Computed values

Task: estimate the r2SCAN meta-GGA result for LiUO2(PO4) [P-1].
Answer: distance to the convex hull 0.0 meV per atom, cohesive energy E_c 5.91 eV/atom, density ρ 4.66 g/cm³ and spin-orbit-corrected formation energy per atom -2.874 eV/atom

Task: estimate the optB88-vdW result for CaZn2P2 [P-3m1].
Answer: cell volume per atom 19 Å³/atom
Experimentally, CaZn2P2 (P-3m1) has a volume of 19.31 Å³/atom (diffraction).

Q: What does r2SCAN meta-GGA give for ZrTi3Se6 [R-3]?
A: The plasma frequency is 1.05 eV, the rms Fermi velocity ⟨v_F²⟩^(1/2) is 1.48 ×10⁵ m/s, the resistivity–mean free path product (ρλ) is 70.8 ×10⁻¹⁶ Ω m², the lowest free-carrier plasma energy is 1.05 eV, the largest principal plasma frequency is 1.06 eV and the ρλ along the most favorable axis is 70.3 ×10⁻¹⁶ Ω m².

Task: estimate the r²SCAN+U result for MnAuO3 [P21/m] (temp. 600 K).
Answer: force from third-order IFCs as % of that from second-order IFCs at classical thermal displacements 20, Γ_4ph as a percentage of Γ_total for heat-carrying phonons 10 and 100 × κ_C/(κ_P + κ_C) 3

Task: estimate the r²SCAN+rVV10 result for Fm-3m LaTe(100) on I4/mmm SrO2(001).
Answer: shortest film–substrate distance 2.11 angstrom and interface dipole -0.13 eV

Q: What does r²SCAN+U give for BaSr3Co4O12 [P1]?
A: The Néel temperature T_N is 8.6 K, the T_MF is 19 K, the Θ_CW is -11 K, the magnon bandwidth W is 14 meV and the max. magnon speed is 3.5 km/s.

Q: What does r2SCAN meta-GGA give for IrPd2Sn4 [R-3m]?
A: The reflectivity (450 nm) is 58 %, the reflectivity (550 nm) is 57 %, the reflectivity (633 nm) is 52 % and the reflectivity (650 nm) is 52 %.

Task: estimate the r²SCAN+U result for RbCrV2O7 [P2/c].
Answer: Curie point T_c 12 K, T_MF 25 K, Θ_CW 25 K and magnon bandwidth W 7.1 meV

Task: estimate the GGA-PBEsol result for Y6CoBiSb [P-6] (+3% biaxial strain in the (10-10) plane, other dimensions held).
Answer: strain-induced change in total energy 19.33 meV per atom and mean in-plane stress (negative in compression) 3.698 GPa

Task: estimate the r²SCAN+rVV10 result for SrTe2 [C2/c].
Answer: 5s orbital population per Te atom (occupied states) 1.9, occupied Te 5s band center relative to the valence band maximum -10.61 eV, 5p orbital population per Te atom (occupied states) 4.7 and occupied Te 5p band center relative to the valence band maximum -2.06 eV

Q: What does r²SCAN+rVV10 with HSE06 band edges give for monolayer GaS on ZrN(100) (remark: the sheet didn't stay whole; this method failed a lab check: a barrier's change between two contacts, against spectra)?
A: The n-type SBH is 0.576 eV and the p-type SBH is 2.698 eV.

Q: What does r2SCAN meta-GGA give for Pd3PtAu4 [I4/mmm]?
A: The plasma frequency is 6.28 eV, the rms Fermi velocity ⟨v_F²⟩^(1/2) is 7.04 ×10⁵ m/s, the resistivity–mean free path product (ρλ) is 9.85 ×10⁻¹⁶ Ω m², the lowest free-carrier plasma energy is 5.90 eV, the largest principal plasma frequency is 6.46 eV and the ρλ along the most favorable axis is 9.10 ×10⁻¹⁶ Ω m².

Q: What does r2SCAN meta-GGA give for PtIn3 [Cmcm]?
A: The C44 is 38.0 GPa, the C55 is 59.3 GPa and the C66 is 22.9 GPa.

Q: What does r2SCAN meta-GGA give for Pr5Ru19P12 [P-62m] (remark: metallic, and in good metals electrons carry most of the heat)?
A: The bulk/shear modulus ratio is 2.22, the longitudinal sound velocity v_L is 6.13 km/s, the shear wave velocity is 3.25 km/s, the v_m is 3.64 km/s, the Debye temperature (Θ_D) is 436 K and the minimum lattice thermal conductivity κ_min is 1.1 W m⁻¹ K⁻¹.

Task: estimate the r²SCAN+U result for BiFeO4 [I41/a] (remark: has imaginary modes; without LO-TO splitting).
Answer: highest-frequency Γ mode without LO–TO splitting 664 cm-1

Task: estimate the HSE06 hybrid DFT result for GaPOS3 [P1].
Answer: calculated electronic band gap 4.1 eV

Q: What does r2SCAN meta-GGA give for Ga2C [P-3m1] (constrained to the Al2C lattice)?
A: The bulk resistivity × MFP, basal plane is 12.63 10⁻¹⁶ Ω m² and the ρλ figure of merit for c-axis transport is 14.15 10⁻¹⁶ Ω m².

Q: What does r2SCAN meta-GGA give for Y(ClO4)3 [P63/m]?
A: The cell volume per atom is 14 Å³/atom.

Task: estimate the r²SCAN+rVV10 result for NpI3Cl [Cmcm].
Answer: main component V_zz of the EFG tensor at Cl 3.84 ×10²¹ V/m², electric field gradient asymmetry η at the chlorine nucleus 0.19, absolute value of the nuclear quadrupole coupling constant of chlorine 7.59 MHz and max. NQR freq. (Cl) 3.82 MHz

Q: What does r²SCAN+rVV10 give for CeS2Br2 [C2/m]?
A: The bulk/shear modulus ratio is 2.03, the longitudinal sound velocity v_L is 2.51 km/s, the shear wave velocity is 1.37 km/s, the v_m is 1.53 km/s, the Debye temperature (Θ_D) is 147 K and the minimum lattice thermal conductivity κ_min is 0.30 W m⁻¹ K⁻¹.

Q: What does r²SCAN+D3(BJ)-ATM give for PF3 [Ama2] (at 1 GPa)?
A: The cell volume per atom is 16 Å³/atom.

Q: What does r²SCAN with spin–orbit coupling give for wurtzite-derived CdGeN2?
A: The band gap E_g including spin-orbit coupling (r2SCAN) is 1.44 eV.

Q: What does r²SCAN+U give for TlBa2CuHgO5 [I4mm]?
A: The magnetic moment per atom is 0.0 μB/atom.

Task: estimate the r²SCAN+U result for perovskite DyCrO3.
Answer: conduction-band density-of-states effective mass 3.8 mₑ, N_c at room temperature 1.9e+20 cm⁻³, ΔE to next CB (same spin) 0.00 eV, effective mass of a hole (m*_h) 3.8 mₑ, density-of-states mass m_d* for holes 7.7 mₑ and hole effective density of states (Nv) at room temperature 5.4e+20 cm⁻³